Computed values

At the DFT (r2SCAN) level, Ti3Ni2Pd2P4 (Pm) shows a total solar absorptance of an opaque surface of 46 %, a luminous transmittance T_lum for a 10 nm thin film of 23 %, a hyperbolic bandwidth of 0.00 eV and an average interband ε₂ between 800 and 2500 nm of 33. At the DFT (r2SCAN) level, Al2 Eu1 Ga2 (I4/mmm, No. 139) shows an abs. cross section per particle volume (small sphere in water, 400–700 nm) of 10 μm²/μm³ and an abs. cross section per particle volume (small sphere in water, 700–1350 nm) of 5.4 μm²/μm³. At the r2SCAN+U+rVV10 level, Ba2 Cl6 Ni1 (P21/c, No. 14) shows a heat of formation of -2.31 eV atom⁻¹. At the DFT (r2SCAN) level, Si on Al's site next to a vacancy of As in zinc-blende AlAs (F-43m) (remark: Si_Al–v_As can rearrange into a lower defect) shows a (2+/0) CTL above the VBM of 0.70 eV and a (0/−) CTL above the VBM of 1.34 eV. At the DFT (r2SCAN) level, Ru1 Ta5 (P4/mmm, No. 123) shows a mean Bader atomic volume of tantalum of 16.8 Å3 and a mean Bader atomic volume of ruthenium of 19.1 Å3. When Cu2ZnSnS4 (I-4) is measured, the volume is 20.02 Å³/atom (293 K, diffraction). At the DFT-LDA level, stannite CZTS shows a volume of 18.9 A^3/atom. At the a photodiode's simulation (drift-diffusion, with HSE06's gap and AMSET on r2SCAN's bands) level, half-Heusler zirconium nickel tin (F-43m, No. 216) shows a PD bandwidth of 14.22 GHz, a bandwidth-efficiency product of 14.22 GHz, a saturation photocurrent density of 1222.8 A/cm² and a quantum efficiency η at λ = 580 nm of 100 %. At the DFT (r2SCAN) level, Ce2O2S (P-3m1) shows a net magnetic moment μ of 0.40 μB/atom. According to r2SCAN+rVV10, Ag1 K2 Sb1 (Cmcm, No. 63) has a zz component of the K electric-field-gradient tensor in its principal axis system of -1.00 ×10²¹ V/m², a quadrupole asymmetry parameter for potassium of 0.56, a magnitude of e²qQ/h at the K site of 1.46 MHz, a highest nuclear quadrupole resonance frequency of potassium of 0.768 MHz, a zz component of the Ag electric-field-gradient tensor in its principal axis system of -18.6 ×10²¹ V/m² and a quadrupole asymmetry parameter for silver of 0.17. According to DFT (r2SCAN), orthorhombic calcium metatantalate(010) surface (outermost layer a half layer of CaO2, subsurface O) has a shift of the outer Ca atoms toward the vacuum, relative to the slab midplane of -0.13 Å and a shift of the outer O atoms toward the vacuum, relative to the slab midplane of 0.01 Å. At the v2-sregTM level, the (001) surface of MgH2OCl2 (Pnma) (11.3 Å film) shows a theoretical band gap of 2.58 eV. At the r2SCAN+rVV10 level, Au2 Sb2 Sr3 (C2/m, No. 12) shows an abs. cross section per particle volume (small sphere in water, 400–700 nm) of 16 μm²/μm³ and an abs. cross section per particle volume (small sphere in water, 700–1350 nm) of 10 μm²/μm³. According to DFT (r2SCAN), Ga1 In1 Mg1 Sn1 (F-43m, No. 216) has a heat of formation of 0.07 eV atom⁻¹. At the DFT (r2SCAN) level, Sc4RuAu3 (P4/mmm) shows an average partial charge on scandium by Bader partitioning of 1.61 e, an average partial charge on ruthenium by Bader partitioning of -1.69 e and an average partial charge on gold by Bader partitioning of -1.59 e. At the r2SCAN and r2SCAN+rVV10 level, In1 Sb1 Se1 (Cm, No. 8) shows a highest infrared-active longitudinal optical mode frequency of 215 1/cm. At the r2SCAN with spin–orbit coupling level, electrons in Zn5Te4Se (P3m1) (remark: The undoped crystal's own electrons and holes change the coefficient by 10 μV/K or more up to 10¹⁸ per cm³ at 900 K, and the second set's often at heavier doping and lower temperature too. Those values hang on the gap, and on giving electrons and holes the same relaxation time. r2SCAN usually makes a gap too narrow. HSE06 gives these bands a gap of 1.22 eV) shows a 300 K Seebeck coefficient when doped to 1e+18 carriers per cubic centimeter of -285 μV K⁻¹, a 300 K Seebeck coefficient when doped to 1e+19 carriers per cubic centimeter of -111 μV K⁻¹ and a 300 K Seebeck coefficient when doped to 1e+20 carriers per cubic centimeter of -17 μV K⁻¹.